First-principles data

| Crystal | Space group | Case | Functional | Remark | Result | lab value |
|---|---|---|---|---|---|---|
| Tb3InS6(1 1 0) | Pnnm, no. 58 | outermost layer half a layer of In2S4, subsurface S | r²SCAN | - | mean surface energy 0.69 J/m²; filled surface states above valence top 0.87 eV; mean tensile surface stress averaged over directions 0.5 N/m | - |
| Pd3Ag | P63/mmc | - | MACE-MPA-0 (machine-learned potential) | - | volume 16 Å³/atom | - |
| YScTe | P4/nmm, no. 129 | - | r²SCAN+rVV10 | - | volume 25 Å³/atom | - |
| La2Cu3GaGe4 | P-4m2, no. 115 | Ga_Ge^0 defect (site 3 of 3), supercell size: 30 atoms | GGA-PBEsol | - | density of states within about 0.4 eV of the Fermi level 0.287 states/eV per atom | - |
| (N2H6)(H2PO4)2 | P2_1/c, no. 14 | - | HSE | - | calculated band gap 7.8 eV | - |
| Ag7Al3 | Pmm2, no. 25 | - | r²SCAN | - | width of hyperbolic range 0.00 eV; mean interband ε2 from 800 to 2500 nm 68 | - |
| InAsSe3 | Cmc21 | Sn on As's site, in the growth that favours it most | r²SCAN+rVV10 with HSE06 band edges | further charges may be stable | formation energy with Fermi level at valence band top (charge +1) -0.29 eV; formation energy with Fermi level at valence band top (charge 0) 0.41 eV; formation energy with Fermi level at valence band top (charge -1) 1.05 eV | - |
| Zn2GeSiP4 | I-4, no. 82 | Va_Ge defect, Δμ at the growth limit of lowest defect ΔH_f | r²SCAN with HSE06 band edges | further charges may be stable | formation energy with Fermi level in mid gap 2.57 eV | - |
| Mn3Sn | P6_3/mmc, no. 194 | pressure: 2 GPa | r²SCAN | - | density of states within about 0.2 eV of the Fermi level 0.763 states/eV per atom; spin polarisation near the Fermi level -50.18 %; largest spin moment on one atom 3.761 μB | Mn3Sn (P63/mmc) at ambient pressure: ordered moment = 3 μB (for Mn, by neutron diffraction) |
| V4Co5As5 | I-4, no. 82 | - | r²SCAN | - | elastic constant (C11) 281 GPa; elastic constant (C12) 118 GPa; elastic constant (C13) 126 GPa; elastic constant (C33) 281 GPa; elastic constant (C44) 96.5 GPa; elastic constant (C66) 85.8 GPa | - |
| Ca2HfPt7As3 | I-4m2, no. 119 | - | r²SCAN | - | field gradient Vzz (Ca) 1.29 ×10²¹ V/m²; field gradient's asymmetry (Ca) 0.63; quadrupole coupling size (Ca) 1.27 MHz; highest NQR line (Ca) 0.261 MHz; field gradient Vzz (Hf) -2.57 ×10²¹ V/m²; field gradient's asymmetry (Hf) 0.00 | - |
| Zr4RuN2 | Cmcm | Ti substituting for Zr (next to 2 N and 2 Ru), 1 in 16 | BEEF-vdW | doubtful: it includes the strain energy of another functional's geometry | substitution energy 0.3 eV | - |
| LiTl2GaF6 | Fm-3m | - | r²SCAN | - | electrons per atom (filled shells, Ga 4p) 0.6; band centre from the valence band top (filled shells, Ga 4p) -4.73 eV; electrons per atom (filled shells, F 2p) 5.6; band centre from the valence band top (filled shells, F 2p) -3.18 eV | - |
| interface of In0.875Ga0.125P with In0.625Al0.375As on a (110) InP substrate | - | - | HSE06 with spin–orbit coupling | - | electron barrier from the first layer into the second 0.110 eV; hole barrier from the first layer into the second -0.262 eV; calculated first layer's gap 1.314 eV; calculated second layer's gap 1.162 eV | - |
| Ca2UMoO6 | R3, no. 146 | - | r²SCAN+U | - | other spins edge below the valence band top 1.85 eV; other spins edge above the conduction band bottom 0.21 eV | - |
| La2RuB10 | Pbam | - | r²SCAN | - | nearest neighbours (B–B) 1.71 Å; nearest neighbours (Ru–B) 2.24 Å; nearest neighbours (La–B) 2.97 Å | - |
| Ti2Cu3Al | P6_3/mmc, no. 194 | - | r²SCAN | - | magnetic moment 0.5 μB/atom | - |
| NaAgF3 | P2_1/c, no. 14 | - | r²SCAN | - | energy above hull 3 meV/atom; cohesive energy 3.30 eV/atom; density 4.46 g/cm³ | - |
| W3Mo | P2/m, no. 10 | - | r²SCAN | - | electron phonon coupling lambda 0.29; three lowest branches share of lambda 27 %; superconducting temperature 0.00 K; superconducting temperature anisotropic 0.00 K; Sommerfeld coefficient with phonon enhancement 5.0 mJ/(K² mol of formula units); states of both spins at Fermi level 0.41 per eV per atom | - |
| magnesite (MgCO3) | R-3c, no. 167 | - | PET-OMAD-S (machine-learned potential) | without LO-TO splitting | highest zone-center phonon 1434 cm-1 | highest zone-centre phonon = 1446 cm⁻¹ (single crystal, Raman) |
| Pt2PdAu9 | P4/mmm, no. 123 | Au_Pt^0 defect, relative to the pure elements, supercell of 24 atoms | HSE | doubtful: it includes the strain energy of another functional's geometry | formation energy -0.2 eV | - |
| GaAl4Sb5 | Imm2 | - | r²SCAN+rVV10 | - | shear modulus 32.7 GPa; Young's modulus 82.4 GPa; Poisson ratio 0.26; density 4.50 g/cm³; hydrostatic bulk modulus 57.1 GPa; universal anisotropy index 0.46 | - |
| Sr3Ca3Ru4O14 | P1, no. 1 | - | r²SCAN | - | elastic constant (C45) 1.7 GPa; elastic constant (C46) -2.3 GPa; elastic constant (C56) 1.2 GPa | - |
| NaSb | P2_1/c, no. 14 | - | r²SCAN with spin–orbit coupling | The undoped crystal's own electrons and holes change the coefficient by 10 μV/K or more up to 10¹⁸ per cm³ at 600 K and up to 10¹⁹ at 900 K, and the second set's often at heavier doping and lower temperature too. Those values, of which some even have their sign reversed, hang on the gap, and on giving electrons and holes the same relaxation time. r2SCAN usually makes a gap too narrow. HSE06 gives these bands a gap of 0.89 eV | undoped Seebeck coefficient with scattering by density of states (600 K) -521 μV/K; undoped Seebeck coefficient with scattering by density of states (900 K) -342 μV/K | - |
| FrNi2Se3 | R-3m, no. 166 | - | r²SCAN+rVV10 shifted to the HSE06 gap | - | calculated onset above band gap 0.09 eV; onset of direct absorption at 10 per μm 1.32 eV; direct absorption at 589 nm 33 per μm; efficiency of an ideal solar cell 0.5 μm thick by direct absorption 28.4 % | - |
| CaZnNp2O8 | Cmmm, no. 65 | - | r²SCAN | - | electron mass (along c) 1.7 m_e; electron mass (along b) 14 m_e; electron mass (along a) 16 m_e | - |
| Zr0.82Al0.12La0.06O1.91 glass | - | - | r²SCAN+rVV10 | a learned potential made the glass | density 5.379 g/cm³; Young's modulus 139.884 GPa; mean coordination of the cations 6.412; mean bond length 2.136 Å; formation energy -3.634 eV/atom | - |
| GaAlPSb | Pmm2, no. 25 | (010) in-plane biaxial strain of +3% | GGA-PBEsol | doubtful: it relaxed to a cell whose proportions differ from the given one's by over 8% | energy relative to the unstrained cell 17.47 meV/atom; mean in-plane stress, positive in tension 3.708 GPa | - |
| Ti4AuSiC2 | P-6m2, no. 187 | - | r²SCAN | - | interband ε2 (3 eV) 13; interband ε2 (5 eV) 12 | - |
| NaPbO(AsO4) | C2/c | - | r²SCAN shifted to the HSE06 gap | - | refractive index at long wavelengths 1.91; electronic permittivity 3.65; refractive index at 589 nm 1.97; birefringence at long wavelengths 0.112; birefringence at 589 nm 0.119; Abbe number 18 | - |
| CaAg6Al4 | P-6m2 | - | r²SCAN | - | width of hyperbolic range 0.00 eV; mean interband ε2 from 800 to 2500 nm 47 | - |
| CaCu | Cmcm, no. 63 | - | r²SCAN | - | shear modulus 19.9 GPa; Young's modulus 51.3 GPa; Poisson ratio 0.29; density 3.65 g/cm³; hydrostatic bulk modulus 39.6 GPa; universal anisotropy index 0.36 | CaCu (α, Pnma): density = 3.52 g/cm³ (X-ray diffraction) |